Calculated properties

At the r2SCAN level, LaInTeO6 (space group No. 163) (at T = 300 K) shows a κ_lat (a axis) of 6.2 W/mK, a κL,b of 6.2 W/mK and a phonon thermal conductivity parallel to c of 4.9 W/mK.
At the r2SCAN level, FeCo4Zn (space group No. 65) shows a product of resistivity and electron mean free path along the least favourable axis of 10.3 ×10⁻¹⁶ Ω m² and a spin polarisation of the current of 82 %.
At the HSE06 level, CuMn2NbO6 (space group No. 146) shows a density ρ of 5.444 g cm⁻³, an average nearest-neighbor distance of 1.919 Å, a length of lattice vector a of 5.092 Å, a unit-cell parameter c of 14.76 Å and an avg. NN distance at the Cu site (6 neighbors) of 2.419 Å.
According to r2SCAN, Cu2HgGeSeS3 (space group No. 8) has an E_hull of 24 meV atom⁻¹, an E_coh per atom of 3.30 eV/atom, a density ρ of 5.78 g cm⁻³ and a formation energy per atom including spin-orbit coupling of -0.358 eV/atom.
According to r²SCAN+rVV10, BaPdCl4 (space group No. 60) has an average partial charge on barium by Bader partitioning of 1.64 e, an average partial charge on palladium by Bader partitioning of 0.68 e and an average partial charge on chlorine by Bader partitioning of -0.58 e.
According to r2SCAN, Cs2C2 (space group No. 189) has an E_hull of 237 meV atom⁻¹, an E_coh per atom of 3.96 eV/atom and a density ρ of 3.77 g cm⁻³.
According to PBEsol, a neutral Ga-on-Cu antisite in Au4CuGa2 (space group Pbam) (28-atom cell) has a DOS within ~0.4 eV of EF of 0.281 states/eV per atom.
According to r2SCAN, TiIr4Ga3 (space group Pmma) has an average partial charge on titanium by Bader partitioning of 1.59 e, an average partial charge on iridium by Bader partitioning of -0.99 e and an average partial charge on gallium by Bader partitioning of 0.79 e.
At the r²SCAN+U shifted to the HSE06 gap level, kröhnkite-type Na2Fe(SO4)2·2H2O shows a threshold energy for direct absorption of 1 per micrometer of 5.82 eV, a theoretical optical absorption onset relative to Eg of 1.49 eV, a threshold energy for direct absorption of 10 per micrometer of 6.35 eV, a linear absorption coefficient (direct transitions, 589 nm) of 0.00 per μm and a limiting efficiency of a 0.5-micrometre-thick solar cell based on the direct absorption spectrum of 0.0 %.
According to r2SCAN, TiRu6Si5 (space group Cmmm) has a formation energy of -0.74 eV/atom.
At the r2SCAN level, Ti2Ta2Zn (space group No. 69) shows a Bader volume averaged over Ti sites of 12.7 Å3, a Bader volume averaged over Ta sites of 20.1 Å3 and a Bader volume averaged over Zn sites of 19.2 Å3.
At the r2SCAN level, Cu2CdGeSe2S2 (space group No. 42) (at T = 300 K) shows a frequency at 50% cumulative lattice thermal conductivity of 28 cm⁻¹ and a frequency at 90% cumulative lattice thermal conductivity of 67 cm⁻¹.
According to LDA, VCrP (space group No. 189) (remark: doubtful: it includes the strain energy of another functional's geometry) has a formation energy of -0.75 eV/atom.
At the revTPSS level, YB4 (space group P4/mbm) shows a formation energy of -0.65 eV/atom. As measured, YB4 (P4/mbm) has a formation enthalpy of -261.7 kJ/mol (UB4 type, 298 K, reaction calorimetry with Pt).
At the r2SCAN level, ordered MgIn0.25Ga3.75 (space group No. 123) shows an optical reflectivity R at 450 nm of 89 %, an optical reflectivity R at 550 nm of 90 %, an optical reflectivity R at 633 nm of 90 % and an optical reflectivity R at 650 nm of 90 %.
According to EAM (force field), Co4Ag3Al (space group No. 8) has a cell volume per atom of 14.1 A^3/atom.
According to r2SCAN, Zr4CoCu3Si4As4 (space group P-42m) has a largest local moment of 1.56 Bohr magnetons, a magnetisation μ0M of 0.08 T, an absolute value of the spin polarization at EF of 25 % and a magnetic energy difference ΔE = E_other − EFM (lowest-energy other order) of 4.5 meV per magnetic atom.
At the r2SCAN level, MgHf6Rh5 (space group No. 71) shows a wavelength of the dip in reflectivity of 450 nm and a reflectivity at the dip wavelength of 37 %.
According to r²SCAN with HSE06 band edges, an iron atom occupying a zinc lattice site in Zn2Ge2AsP3 (space group No. 5) has a luminescence band width at room temperature for capture of a hole by the defect with charge -1 of 0.21 eV.
At the r2SCAN level, BeO (space group P63/m) shows an average partial charge on beryllium by Bader partitioning of 1.76 e and an average partial charge on oxygen by Bader partitioning of -1.76 e.
According to r²SCAN+rVV10, Rb2PdBr4 (space group No. 123) has a cell volume per atom of 35.9 A^3/atom.
At the HSE06 + SOC level, holes in TeSe2 (space group C2) shows a maximum PF/τ at room temperature of 30 ×10¹⁰ W/(m K² s), a maximum PF/τ at 600 K of 73 ×10¹⁰ W/(m K² s) and a maximum PF/τ at 900 K of 110 ×10¹⁰ W/(m K² s).
According to r2SCAN, RbKLi2Se2 (space group No. 99) (under biaxial strain of +3% in the (110) plane) has a static relative permittivity of 8.9.
At the r2SCAN level, AgRhSnS4 (space group Imma) shows a lattice vibrational free energy at 50 K of 40 meV atom⁻¹, a lattice vibrational free energy at 100 K of 37 meV atom⁻¹, a lattice vibrational free energy at 200 K of 22 meV atom⁻¹, a lattice vibrational free energy at 298 K of -3 meV atom⁻¹, a lattice vibrational free energy at 600 K of -122 meV atom⁻¹ and a lattice vibrational free energy at 1000 K of -337 meV atom⁻¹.
According to r²SCAN+rVV10, the cubic aluminum(100)/trigonal BaMg2P2(10-11) interface, coincidence cell 3 (remark: this method failed a lab check: work of separation) has a work of separation W_sep of 0.807 J/m2.
According to PBEsol, KLiTe (space group Pnma) has a cell volume per atom of 28.1 A^3/atom. Experiment gives KLiTe (P4/nmm) a volume of 30.12 Å³/atom (diffraction).
At the r²SCAN+DMFT at 600 K level, Mo(N3)2 (space group No. 164) (double counting: following, bands: r2scan, kelvin: 600) shows a magnetic-ion character at the poorer band edge in DMFT, set to 0 if gapless or if a wide band determines the gap of 0.00 %.
At the r2SCAN level, RbSr2RuO5 (space group No. 71) shows a cell volume per atom of 15.4 A^3/atom.
According to r2SCAN, Ca5Pd4 (space group No. 12) has an electron occupation of the 4d subshell per palladium atom of 9.7 and a mean energy of the filled palladium 4d states measured from the Fermi level of -2.83 eV.
According to r²SCAN shifted to the HSE06 gap, YPS (space group Pnma) has a refractive index n (λ → ∞) of 3.21, an optical dielectric constant of 10.3, a n at 589 nm of 3.60, a long-wavelength Δn of 0.351, a Δn at 589 nm of 0.694 and a threshold energy for direct absorption of 1 per micrometer of 0.95 eV.
At the r²SCAN+rVV10 level, a (010)-oriented surface of Ba2YInTe5 (space group No. 36) (Te-terminated, with Te beneath) shows an ESS − EV (filled surface states) of 0.53 eV and a direction-averaged surface stress (tensile positive) of 0.3 N/m.
At the HSE06 level, ZnTi2(PO4)3 (space group No. 167) shows a theoretical band gap Eg of 0.47 eV.